Simulation summary

| Formula | Symmetry | System | Theory | Remark | Result | lab value |
|---|---|---|---|---|---|---|
| WS<sub>2</sub> | P-6m2 | - | r2SCAN+rVV10 | - | mean atoms-in-molecules (AIM) basin volume for W 12.7 Å3; mean atoms-in-molecules (AIM) basin volume for S 21.7 Å3 | - |
| wolframite InTaO<sub>4</sub> | P2/c | - | hybrid DFT (HSE06) | - | volume 12.1 Å^3/atom | volume 11.98 Å³/atom (diffraction) |
| NaBH<sub>4</sub> | Cmcm | - | HSE06@PBE | - | calculated direct band gap 7.900 eV | - |
| Ba<sub>2</sub>TlPCl<sub>2</sub> | P-6m2 | (11-20) face, 6.7-Å-thick slab | DFT (LDA) | - | surface ionization potential (IP) 2.94 eV | - |
| Ru<sub>2</sub>Ga<sub>2</sub>Ge | P-3m1 | - | DFT (PBEsol) | - | average DOS within approximately ±0.2 eV of the Fermi level 0.509 states/eV per atom; modulus of rigidity (Hill average) 56.46 GPa; modulus of elasticity (Hill average) 152.7 GPa; second-order elastic constant C<sub>11</sub> 263.8 GPa; second-order elastic constant C<sub>12</sub> 136.7 GPa; second-order elastic constant C<sub>13</sub> 109.9 GPa | - |
| MnPd<sub>3</sub>In | C2/c | - | DFT (r2SCAN) | - | In quadrupolar coupling constant C<sub>Q</sub> (absolute value) 67.9 MHz; highest-frequency In NQR line 11.3 MHz | - |
| YCuS<sub>2</sub> | P2/m | - | DFT (r2SCAN) | - | calculated direct band gap 1.729 eV | - |
| ordered Mg<sub>0.5</sub>Hg<sub>0.5</sub>O | R-3m | - | DFT (r2SCAN) | - | constant-volume specific heat (Cv, 298 K) 0.309 kJ/(kg K) | - |
| Sr<sub>3</sub>CoMn<sub>2</sub>O<sub>9</sub> | C2/m | - | r2SCAN+U | - | total magnetic moment per atom 0.73 Bohr magnetons per atom | - |
| Ba<sub>3</sub>W<sub>2</sub>O<sub>9</sub>(11-23) (R-3c)/LaAlO<sub>3</sub>(11-20) (R-3c) | - | - | r2SCAN+rVV10 with HSE06 band edges | - | ΔE<sub>v</sub> (Ba<sub>3</sub>W<sub>2</sub>O<sub>9</sub> relative to LaAlO<sub>3</sub>) -0.754 eV; ΔE<sub>c</sub> (Ba<sub>3</sub>W<sub>2</sub>O<sub>9</sub> relative to LaAlO<sub>3</sub>) -1.07 eV | - |
| Hf<sub>3</sub>C<sub>2</sub>N | P-3m1 | - | DFT (r2SCAN) | - | volume 12.2 Å^3/atom | - |
| In3As2Sb | Pmn21 | - | DFT (PBEsol) | - | modulus of rigidity (Hill average) 24.12 GPa; modulus of elasticity (Hill average) 62.43 GPa; Poisson's ratio ν<sub>H</sub> in the Hill approximation 0.294; calculated Vickers hardness (empirical relation) 3.643 GPa; polycrystalline P-wave velocity 3.828 km s⁻¹; shear sound speed (polycrystalline) 2.068 km s⁻¹ | - |
| RbBa<sub>2</sub>Ta<sub>3</sub>O<sub>10</sub> | P4/mmm | - | r2SCAN+rVV10 | - | total magnetic moment per atom 0.00 Bohr magnetons per atom | - |
| Cu<sub>2</sub>CdSiTeSe<sub>3</sub> | Cm | (1 1 1) face | r2SCAN+rVV10 | - | specific surface energy 0.54 J/m2 | - |
| Nb<sub>2</sub>RuPtSn<sub>2</sub> | I-42d | (1 0 1) face, top layer NbSn, then Pt, NbSn and Ru, from the bulk band edges | hybrid DFT (HSE06) | - | surface ionization potential (IP) 4.77 eV | - |
| Ta<sub>2</sub>N(10-10) (P-31m) on a HfO<sub>2</sub>(001) (P4<sub>2</sub>/nmc) substrate | - | - | r2SCAN+rVV10 | - | shortest distance across the interface 2.10 Å; interfacial dipole energy -0.58 eV | - |
| NbAs | Cmcm | - | DFT (r2SCAN) | - | ħω_p 3.26 eV; root-mean-square Fermi velocity 4.13 ×10⁵ m/s; ρλ 20.4 ×10⁻¹⁶ Ω m²; lowest free-carrier plasma energy 3.00 eV; maximum plasma energy ħω_p 3.48 eV; resistivity × MFP along the best axis 20.0 ×10⁻¹⁶ Ω m² | - |
| Rb2PtI6 | Fm-3m | - | hybrid DFT (HSE06) | - | calculated E<sub>g</sub>^dir 1.01 eV; calculated band gap with SOC 0.88 eV | band gap 1.33 eV (powder) |
| Pd<sub>8</sub>In | I4/mmm | - | optB86b-vdW | - | calculated band-gap energy 0.00 eV | - |
| C13H11FO4 | P-1 | - | r2SCAN+rVV10 | - | number of electrons in occupied 2p states per C atom 2.7; C 2p-band center vs. VBM (occupied states) -4.59 eV; number of electrons in occupied 1s states per H atom 0.7; H 1s-band center vs. VBM (occupied states) -4.66 eV; number of electrons in occupied 2p states per O atom 4.5; O 2p-band center vs. VBM (occupied states) -3.51 eV | - |
| SbF<sub>3</sub> | Ama2 | - | DFT (r2SCAN) | - | formation energy from the elements -2.48 eV per atom | formation enthalpy -216.6 kcal/mol (298 K) |
| LaNiCuGaSn | P4/nmm | - | DFT (r2SCAN) | - | volume 19.3 Å^3/atom | - |
| R-3m PtCoO2(0001) on Pmc21 InGaN2(010) [wurtzite (10-10)] | - | - | r2SCAN+rVV10 with HSE06 band edges | this method failed a lab check: a barrier's change between two metals on one substrate | n-type Schottky barrier 0.62 eV; p-type Schottky barrier 0.98 eV | - |
| Tl<sub>3</sub>Sc<sub>2</sub>PuTe<sub>6</sub> | C2/m | - | r2SCAN+rVV10 | - | magnitude of m<sub>s</sub>(Pu) with SOC 4.78 Bohr magnetons | - |